Computed values

melt-quenched amorphous Si58C19H16O7 (2.292 g/cc) by r²SCAN+rVV10 (remark: a learned potential made the glass) → vibrational entropy at 300 K 1.64 k_B per atom, zero point energy EZP 104 meV per atom
RhPd (R-3m, rhombohedral) by PBEsol+DMFT → Sommerfeld coefficient 8.468 mJ/(mol K²)
CaNi2Cd (R-3m, rhombohedral) by PBEsol+DMFT → Sommerfeld coefficient 6.076 mJ/(mol K²)
NaPtIr2O6 (Cmmm, orthorhombic) by PBEsol, harmonic, at constant volume → harmonic Cv(298 K) from PBEsol 186 J/(mol K)
Mg5Pd3 (P-62m) by DFT-r2SCAN → hull distance 40 meV per atom, atomization energy per atom 3.14 eV atom⁻¹, N(EF) 0.34 per eV per atom, bare linear specific-heat coefficient γb 6.40 mJ/(mol K²), mass density 5.33 g/cc
MgCoGe (P4/nmm, tetragonal) by PBEsol+DMFT → Sommerfeld coefficient 5.181 mJ/(mol K²)
Y2ScCu3Ga4 (P-4m2, tetragonal) by DFT-r2SCAN → hull distance 94 meV per atom, atomization energy per atom 4.02 eV atom⁻¹, N(EF) 0.49 per eV per atom, bare linear specific-heat coefficient γb 11.5 mJ/(mol K²), mass density 6.33 g/cc
CrFe2Pd8 (C2/m, monoclinic) by DFT-r2SCAN → hull distance 6 meV per atom, atomization energy per atom 4.30 eV atom⁻¹, N(EF) 0.54 per eV per atom, bare linear specific-heat coefficient γb 14.0 mJ/(mol K²), mass density 10.55 g/cc
YNb2Ru2 (I4/mmm) by DFT-r2SCAN → hull distance 56 meV per atom, atomization energy per atom 6.19 eV atom⁻¹, N(EF) 0.61 per eV per atom, bare linear specific-heat coefficient γb 7.20 mJ/(mol K²), mass density 7.91 g/cc
Zr2PdPtAl2 (P-6m2) by DFT-r2SCAN → hull distance 89 meV per atom, atomization energy per atom 5.61 eV atom⁻¹, N(EF) 0.57 per eV per atom, bare linear specific-heat coefficient γb 8.04 mJ/(mol K²), mass density 8.66 g/cc, formation energy with SOC -0.881 eV atom⁻¹
V5Pt3 (P-4m2) by PBEsol+DMFT → Sommerfeld coefficient 49.368 mJ/(mol K²)
Sr2RhIrAl4 (Amm2, orthorhombic) by DFT-r2SCAN → hull distance 22 meV per atom, atomization energy per atom 4.52 eV atom⁻¹, N(EF) 0.45 per eV per atom, bare linear specific-heat coefficient γb 8.56 mJ/(mol K²), mass density 5.42 g/cc, formation energy with SOC -0.695 eV atom⁻¹
Ba3Ga4Si2 (C2/m) by DFT-r2SCAN → hull distance 1 meV per atom, atomization energy per atom 3.55 eV atom⁻¹, N(EF) 0.43 per eV per atom, bare linear specific-heat coefficient γb 9.27 mJ/(mol K²), mass density 5.02 g/cc
SrCaCrF7 (Pnma) by r²SCAN+U → phonon contribution to the entropy (T = 50 K) 20 J/(mol K), phonon contribution to the entropy (T = 100 K) 69 J/(mol K), phonon contribution to the entropy (T = 200 K) 169 J/(mol K), phonon contribution to the entropy (T = 298 K) 247 J/(mol K), phonon contribution to the entropy (T = 600 K) 406 J/(mol K), phonon contribution to the entropy (T = 1000 K) 530 J/(mol K)
CuAuIn4 (P4/mmm, tetragonal) by DFT-PBEsol → Cp at 300 K 152.82 J/(mol K), entropy S at T = 298.15 K 265.50 J/(mol K)
SnSb7 (Pm) by r²SCAN+rVV10 → hull distance 7 meV per atom, atomization energy per atom 2.88 eV atom⁻¹, N(EF) 0.26 per eV per atom, bare linear specific-heat coefficient γb 4.80 mJ/(mol K²), mass density 6.62 g/cc, formation energy with SOC 0.005 eV atom⁻¹
Cs3YF6 (Ia-3, cubic) by r²SCAN+rVV10, harmonic → ω_upper/ω_lower of the lowest phonon gap (r2SCAN, 1 if none) 1.09, zero-point energy (ZPE) calculated with r2SCAN 31.8 meV per atom, S_vib(298 K, r2SCAN) 378 J/(mol K)
MoCrAs2P2 (Cm, monoclinic) by PBEsol+DMFT → Sommerfeld coefficient 6.204 mJ/(mol K²)
MgAu4 (Imma) by DFT-r2SCAN → hull distance 30 meV per atom, atomization energy per atom 3.38 eV atom⁻¹, N(EF) 0.28 per eV per atom, bare linear specific-heat coefficient γb 3.25 mJ/(mol K²), mass density 15.21 g/cc, formation energy with SOC -0.310 eV atom⁻¹
RhRuTe4 (P2_1/c, monoclinic) by DFT-r2SCAN → hull distance 33 meV per atom, atomization energy per atom 3.87 eV atom⁻¹, N(EF) 0.61 per eV per atom, bare linear specific-heat coefficient γb 8.64 mJ/(mol K²), mass density 8.77 g/cc, formation energy with SOC -0.389 eV atom⁻¹
Ti6N (P-31m, trigonal) by DFT-r2SCAN → hull distance 22 meV per atom, atomization energy per atom 5.30 eV atom⁻¹, N(EF) 0.75 per eV per atom, bare linear specific-heat coefficient γb 12.46 mJ/(mol K²), mass density 4.65 g/cc
Y2Mo2O7 pyrochlore, (001) plane strained biaxially by +2% by PBEsol+DMFT → Sommerfeld coefficient 114.3 mJ/(mol K²)
perovskite NaWO3 by r²SCAN+U → hull distance 23 meV per atom, N(EF) 0.17 per eV per atom, bare linear specific-heat coefficient γb 2.00 mJ/(mol K²), mass density 7.21 g/cc, N(EF) with SOC 0.19 per eV per atom
Mn6(P3O10)(P2O7)2 (P2_1/m, monoclinic) by r²SCAN+U → hull distance 3 meV per atom, N(EF) 0.16 per eV per atom, bare linear specific-heat coefficient γb 13.7 mJ/(mol K²), mass density 3.48 g/cc
Eu2H3Br (P-3m1, trigonal) by DFT-r2SCAN → CV,m at 50 K 45.0 J/(mol K), CV,m at 100 K 65.4 J/(mol K), CV,m at 200 K 81.6 J/(mol K), CV,m at 298 K 97.2 J/(mol K), CV,m at 600 K 128.4 J/(mol K), CV,m at 1000 K 141.0 J/(mol K)
Sc4Co2Ag (R-3m) by DFT-r2SCAN → hull distance 148 meV per atom, atomization energy per atom 4.19 eV atom⁻¹, N(EF) 0.60 per eV per atom, bare linear specific-heat coefficient γb 9.94 mJ/(mol K²), mass density 5.23 g/cc
Ta3S2 (Aem2) by DFT-r2SCAN → CV,m at 50 K 27.0 J/(mol K), CV,m at 100 K 65.0 J/(mol K), CV,m at 200 K 100.5 J/(mol K), CV,m at 298 K 112.5 J/(mol K), CV,m at 600 K 121.5 J/(mol K), CV,m at 1000 K 123.5 J/(mol K)
MnP-type NiSi (Pnma) by PBEsol+DMFT → Sommerfeld coefficient 1.200 mJ/(mol K²) [observed: Sommerfeld coefficient 1.73 mJ/(mol K²)]
CsH2PO2 (Pnma) by DFT-r2SCAN → phonon contribution to the entropy (T = 50 K) 36.0 J/(mol K), phonon contribution to the entropy (T = 100 K) 75.6 J/(mol K), phonon contribution to the entropy (T = 200 K) 125.4 J/(mol K), phonon contribution to the entropy (T = 298 K) 158.4 J/(mol K), phonon contribution to the entropy (T = 600 K) 229.2 J/(mol K), phonon contribution to the entropy (T = 1000 K) 292.2 J/(mol K)
G-phase Hf6Co16Si7 by DFT-r2SCAN → phonon contribution to the entropy (T = 50 K) 38 J/(mol K), phonon contribution to the entropy (T = 100 K) 180 J/(mol K), phonon contribution to the entropy (T = 200 K) 496 J/(mol K), phonon contribution to the entropy (T = 298 K) 737 J/(mol K), phonon contribution to the entropy (T = 600 K) 1209 J/(mol K), phonon contribution to the entropy (T = 1000 K) 1572 J/(mol K)
ZrMo3Se8 (R-3m, rhombohedral) by PBEsol+DMFT → Sommerfeld coefficient 23.89 mJ/(mol K²)
Ba5SbP2 (I4/mcm, tetragonal) by r²SCAN+rVV10 → hull distance 0.0 meV per atom, atomization energy per atom 3.86 eV atom⁻¹, N(EF) 0.09 per eV per atom, bare linear specific-heat coefficient γb 1.68 mJ/(mol K²), mass density 4.82 g/cc, formation energy with SOC -1.236 eV atom⁻¹